First-principles data

Measurements on unstrained SiO2 (rutile (stishovite), P42/mnm) find a highest zone-centre phonon of 967 cm⁻¹ (Raman scattering). We ran r²SCAN on beta-cristobalite SiO2 (I-42d) (+1% uniaxial strain along [110]) (remark: without LO-TO splitting) and found that its highest optical phonon frequency at Γ is 1142 cm^-1.

When monoclinic Ga2CuSe3Br (Cm, #8) is calculated with HSE, the calculated direct band gap is 1.67 eV and the calculated fundamental gap including spin–orbit effects is 1.66 eV.

When monoclinic In2Te2Se (Cc, #9) is calculated with r²SCAN+rVV10 shifted to the HSE06 gap, the calculated E_onset − Eg is 0.09 eV, the energy at which direct absorption first reaches 10 per micrometre is 2.50 eV, the α_dir(589 nm) is 3.7 per μm and the ideal PCE at 0.5 μm absorber thickness (direct transitions only) is 25.7 %.

We ran TASK on trigonal intermetallic Fe2Ga3 (P-3m1, #164) and found that its density of states within about 0.2 eV of the Fermi energy is 0.232 states/eV per atom, its spin polarization near the Fermi level is -24.37 % and its largest single-site spin moment (m_max) is 2.526 μB.

We ran r²SCAN on tetragonal calcium nickel zinc arsenide Ca2Ni3ZnAs4 (P-4m2, #115) and found that its ε2^inter(3 eV) is 10 and its ε2^inter(5 eV) is 9.0.

When monoclinic actinium scandium molybdenum oxide Ac2ScMoO6 (P21/c, #14) is calculated with HSE, the calculated Eg is 2.78 eV.

Experimentally, WO3 (P21/c) has a bulk modulus of 27 GPa. We ran r²SCAN on tetragonal tungsten trioxide (P4/nmm, #129) and found that its B0 is 165 GPa.

We ran r²SCAN+rVV10 on CsTmSnCl6 (P312) and found that its electron effective mass mn* (density of states) is 2.4 m0, its effective density of states for electrons at T = 300 K is 9.5e+19 cm⁻³, its energy distance from the lowest conduction band to the next is 0.13 eV, its hole effective mass mp* is 11 m0, its effective hole mass for density of states calculations is 11 m0 and its VB effective density of states at 300 K is 9.2e+20 cm⁻³.

We ran HSE on NaTeO2Br (P21/m) and found that its calculated Eg is 3.31 eV.

We ran r²SCAN+U on the (110) surface of columbite-type NiV2O6 (Pbcn) (ending in VO over O, from the bulk band edges) and found that its surface electron affinity χ is 6.28 eV.

We ran r²SCAN on tetragonal intermetallic Sr2In3Ga5 (P-4m2, #115) and found that its 400–700 nm absorption cross section per volume of a sphere in water in the small-particle limit is 11 μm²/μm³ and its 700–1350 nm absorption cross section per volume of a sphere in water in the small-particle limit is 4.2 μm²/μm³.

When monoclinic MoAsO4 (Cc, #9) is calculated with r²SCAN+U, the B0 is 104 GPa.

When tetragonal cesium gold hydride Cs2AuH5 (I4mm, #107) is calculated with HSE03, the calculated Eg is 2.13 eV.

We ran r²SCAN on tetragonal intermetallic TiGaAl (I41/amd, #141) and found that its ρ × λ (worst axis) is 34.1 ×10⁻¹⁶ Ω m².

We ran r²SCAN on Pd12In3Ge (P4/mmm) and found that its number of 4s electrons per germanium atom in filled states is 1.5, its normalized first moment of the occupied Ge 4s projected density of states about EF is -8.42 eV, its number of 4p electrons per germanium atom in filled states is 2.4 and its normalized first moment of the occupied Ge 4p projected density of states about EF is -4.36 eV.

We ran GGA-PBEsol on K3NaTe2 (P-4m2) and found that its average volume per atom is 41.3 Å^3/atom.